DFT (r2SCAN) gives La2NiGa (P21/m) a field gradient Vzz (Ni) of 8.86 ×10²¹ V/m², a field gradient's asymmetry (Ni) of 0.71, a quadrupole coupling size (Ni) of 34.7 MHz, a highest NQR line (Ni) of 18.8 MHz, a field gradient Vzz (Ga) of 4.89 ×10²¹ V/m² and a field gradient's asymmetry (Ga) of 0.52.
GW (G₀W₀@r2SCAN) predicts that ScNbIr2Sb2 (Pmn21) has a calculated band gap of 0.7 eV.
r2SCAN+rVV10 predicts that the chromium antimonide (0001) (P63/mmc)/cadmium cyanamide (01-12) (R-3m) interface (remark: this method failed a lab check: work of separation) has a work of separation of 1.19 J/m².
r2SCAN+rVV10 and r2SCAN gives Sr(OH)2·H2O (Pmc21) a largest shear thickness coupling k2 of 6.2 %, a largest clamped film e31f of 0.35 C/m² and a largest harvesting figure of 2.1 GPa.
r2SCAN+rVV10 with HSE06 band edges gives a platinum(111) (Fm-3m)/silicon nitride (0001) (P63/m) Schottky contact (remark: this method failed a lab check: a barrier's change between two metals on one substrate) an electron barrier of 4.65 eV and a hole barrier of 1.14 eV.
DFT (r2SCAN) gives Tl3Mn2CrSe6 (C2/m) a volume of 24 Å³ per atom.
BEEF-vdW gives ZrPt3S8 (P-3m1) (remark: doubtful: it relaxed to a cell whose proportions differ from the given one's by over 8%) a lowest optical phonon at the zone centre (negative if imaginary) of -114.1 cm⁻¹.
HSE06 + spin-orbit coupling gives electrons in RbInTe2 (I4/mcm) a Seebeck coefficient at 600 K (doping 1e+18 per cm³) of -475 μV/K, a Seebeck coefficient at 600 K (doping 1e+19 per cm³) of -286 μV/K, a Seebeck coefficient at 600 K (doping 1e+20 per cm³) of -149 μV/K and a Seebeck coefficient at 600 K (doping 1e+21 per cm³) of -67 μV/K.
r2SCAN+U predicts that the GaCrO3(22-1) surface (C2/c) has a surface energy of 1.3 J/m².
DFT (r2SCAN) predicts that MgNi2Cu3 (P6/mmm) has a reflectance (450 nm) of 57 %, a reflectance (550 nm) of 50 %, a reflectance (633 nm) of 56 % and a reflectance (650 nm) of 57 %.
DFT (r2SCAN) predicts that the SrCuInSe3(010) surface (P21/m) (6.1 Å thick film) has a calculated band gap of 1.2 eV.
DFT (r2SCAN) gives Sr2HgO2Br2 (C2/m) an electron density of states mass of 0.51 m_e, an effective density of conduction states at 300 K of 9e+18 per cm³, a distance to the next conduction band of 1.77 eV, a hole mass of 3.8 m_e, a hole density of states mass of 9.1 m_e and an effective density of valence states at 300 K of 6.9e+20 per cm³.
Boltzmann equation in r2SCAN gives ZnTaO3 (P-31m) (temperature: 300) a mean lattice thermal conductivity in r2SCAN at 300 K of 1.8 W/(m K), a lattice thermal conductivity in its worst direction at 300 K by the Boltzmann equation in r2SCAN of 0.89 W/(m K), a ratio of the best direction's lattice thermal conductivity to the worst's at 300 K by the Boltzmann equation in r2SCAN of 2.47, a mean width of the phonons, as a share of their frequency, at 300 K by the Boltzmann equation in r2SCAN of 7.70 % and a share of the lattice thermal conductivity that is tunnelling between modes at 300 K by the Boltzmann equation in r2SCAN of 22.00 %.
SevenNet-0 (machine-learned potential) gives V5Mo3 (Cmmm) (remark: doubtful: it relaxed to a cell whose proportions differ from the given one's by over 8%) a formation energy of -0.1 eV per atom.
r2SCAN, with faces that a learned potential relaxed and DFT didn't gives Ba2ZnMoO6 (Fm-3m) a formation energy of a 5 nm particle, from slabs that a learned potential relaxed and DFT didn't of -2.479 eV per atom.
r2SCAN+rVV10 gives SnWS4 (Cm) a mean distance from the W site to its 6 nearest neighbours of 2.420 Å.
hybrid DFT (HSE06) gives LiLa(CO3)2 (C2/c) a calculated least direct gap of 7.00 eV and a calculated band gap with spin-orbit coupling of 6.89 eV.
DFT (r2SCAN) predicts that Ba3Ir4Ga4 (I-43m) has an interband ε2 (3 eV) of 12 and an interband ε2 (5 eV) of 7.1.
LAK gives NbN (Fm-3m) an elastic constant C33 of 652 GPa, an elastic constant C44 of 71.9 GPa and an elastic constant C66 of 71.9 GPa. Experiment gives it a C44 of 117 GPa (295 K, neutron scattering).
HSE06 + spin-orbit coupling gives electrons in Zr4O5N2 (I4cm) a Seebeck coefficient at 600 K (doping 1e+18 per cm³) of -555 μV/K, a Seebeck coefficient at 600 K (doping 1e+19 per cm³) of -358 μV/K, a Seebeck coefficient at 600 K (doping 1e+20 per cm³) of -173 μV/K and a Seebeck coefficient at 600 K (doping 1e+21 per cm³) of -43 μV/K.
DFT (r2SCAN) predicts that Ba3CaRe2N6 (P-3m1) has an electron mass (in the ab plane) of 1.2 m_e and an electron mass (along c) of 1.5 m_e.
r2SCAN+rVV10 and r2SCAN predicts that BaSr2Te3 (P-3m1) has an electron Frohlich coupling of 1.52, an electron polaron binding of 30 meV, an electron polaron mass of 0.50 m_e, a hole Frohlich coupling of 1.72, a hole polaron binding of 34 meV and a hole polaron mass of 0.74 m_e.
DFT (r2SCAN) gives Zn3Ga4 (R-3) a field gradient Vzz (Zn) of 2.65 ×10²¹ V/m², a field gradient's asymmetry (Zn) of 0.62, a quadrupole coupling size (Zn) of 7.82 MHz and a highest NQR line (Zn) of 2.20 MHz.
DFT (r2SCAN) gives Rh2Ta9S6 (P-62m) a states at Fermi level with spin-orbit coupling of 0.39 per eV per atom and a cohesive energy with spin-orbit coupling of 6.46 eV/atom.